Ionization energy
- Cl: 12.97 eV
- Ar: 15.76 eV